Computed values

When Cd3Hg2Se5 in Imm2 is calculated with GW (G0W0 from r2SCAN), the calculated smallest direct gap is 0.541 eV. When GaInN2 in No. 31 is calculated with TASK, the calculated smallest direct gap is 1.151 eV. In the lab, In0.5Ga0.5N (alloy, wurtzite, P63mc) shows a band gap of 1.75 eV (film, 295 K, optical absorption). We ran DFT-HSE06 on the (110) surface of CuBO2 in I-42d (6.1 Å film) and found that its calculated smallest direct gap is 3.624 eV. When Ca2SnO4 (calcium orthostannate) in No. 139 is calculated with DFT-PBEsol, the calculated smallest direct gap is 3.377 eV. Experimentally, Ca2SnO4 (Pbam) has a band gap of 5.05 eV. When Pb3Zn3S2Se4 in No. 8 is calculated with DFT-HSE06, the calculated smallest direct gap is 1.822 eV. We ran HSE12s on Nb2Co2GaBi in I-42d and found that its calculated smallest direct gap is 1.148 eV, its hole mass (harmonic mean over directions) is 0.744 m_e, its shear modulus (Hill average) is 89.45 GPa, its Young's modulus (Hill average) is 229.4 GPa, its elastic constant C11 is 323.5 GPa and its elastic constant C12 is 106.2 GPa. When Sr2Al2O5 in No. 71 is calculated with DD-RSH-CAM, the calculated smallest direct gap is 6.219 eV. When Sr4ZnO5 in No. 79 (using the Ca4ZnO5 cell parameters) is calculated with DFT-PBEsol, the calculated smallest direct gap is 3.122 eV. When SiSn in No. 186 (biaxially strained by -1% in the (0001) plane) is calculated with DFT-HSE06, the calculated smallest direct gap is 1.124 eV, the energy relative to the unstrained cell is 2.667 meV/atom and the mean in-plane stress, positive in tension is -1.603 GPa. When LiSbO2 in No. 129 is calculated with DD-RSH-CAM, the calculated smallest direct gap is 1.815 eV and the median energy of the optical transitions is 5.157 eV. We ran DFT-HSE06 on LaInO3 in P63/mmc (-2.4% biaxial strain in the (0001) plane) and found that its calculated smallest direct gap is 4.040 eV, its energy relative to the unstrained cell is 12.25 meV/atom and its mean in-plane stress, positive in tension is -5.449 GPa. We ran DFT-HSE06 on AlB5P5As in Pm (+2% uniaxial strain along [010], other dimensions held) and found that its calculated smallest direct gap is 0.953 eV. When C13H11Br2N2Sb in No. 8 (biaxially strained by +2% in the (001) plane) is calculated with DD-r2SCANH, the calculated smallest direct gap is 4.300 eV. We ran HSE12 on Zn5HgSe3Te3 in No. 156 (at 0.5 GPa) and found that its calculated smallest direct gap is 1.539 eV and its median energy of the optical transitions is 5.833 eV. We ran HSE03 on ZnTlGaSe2Te2 in No. 5 (using the ZnInGaSe2Te2 cell parameters) and found that its calculated smallest direct gap is 0.896 eV and its hole mass (harmonic mean over directions) is 0.203 m_e. We ran DFT-r2SCAN on Ca6SeS5 in No. 189 and found that its calculated smallest direct gap is 3.176 eV. We ran MS2 on RuGa2 in No. 70 (at 9 GPa) and found that its calculated smallest direct gap is 1.194 eV. When Cd4HgZnS6 in No. 156 is calculated with DFT-HSE06, the calculated smallest direct gap is 1.660 eV. We ran DFT-HSE06 on Bi2Se3 in P31c and found that its calculated smallest direct gap is 1.312 eV. In experiments on Bi2Se3 (rhombohedral, R-3m), the band gap is 0.3 eV (single crystal). We ran DFT-HSE06 on Cu3N in Pm-3m and found that its calculated smallest direct gap is 1.690 eV, its shear modulus (Hill average) is 41.67 GPa, its Young's modulus (Hill average) is 111.8 GPa, its elastic constant C11 is 242.1 GPa, its elastic constant C12 is 54.43 GPa and its elastic constant C44 is 22.49 GPa. Experimentally, Cu3N (Pm-3m) has a smallest direct gap of 2.15 eV (film, deposited in pure N2 at 5.0 Pa, Tauc plot). We ran r2SCAN+D4 on InGa5P6 in P-4m2 (on the lattice of InGa5As6) and found that its calculated smallest direct gap is 1.078 eV. We ran DFT-HSE06 on PtSi2O4 in No. 14 (uniaxial strain ∥ [100]: -3%) and found that its calculated smallest direct gap is 2.297 eV. We ran HISS on Al2S2ClBr in No. 8 (biaxially strained by +1.2% in the (010) plane) and found that its calculated smallest direct gap is 5.033 eV. When In3Al3NP5 in No. 156 (uniaxial strain ∥ [1-100]: +0.5%) is calculated with r2SCANh, the calculated smallest direct gap is 0.370 eV, the energy relative to the unstrained cell is 0.232 meV/atom and the uniaxial stress, positive in tension is 0.666 GPa. When the (11-20) surface of BeZn3S2Se2 in R3m (7.6 Å film) is calculated with DFT-PBEsol, the calculated smallest direct gap is 2.519 eV. We ran PBE0 on NaNCO in No. 160 and found that its calculated smallest direct gap is 6.870 eV. We ran HSE12 on Ag3Cd2BiO6 in No. 12 (remark: doubtful) and found that its calculated smallest direct gap is 1.331 eV.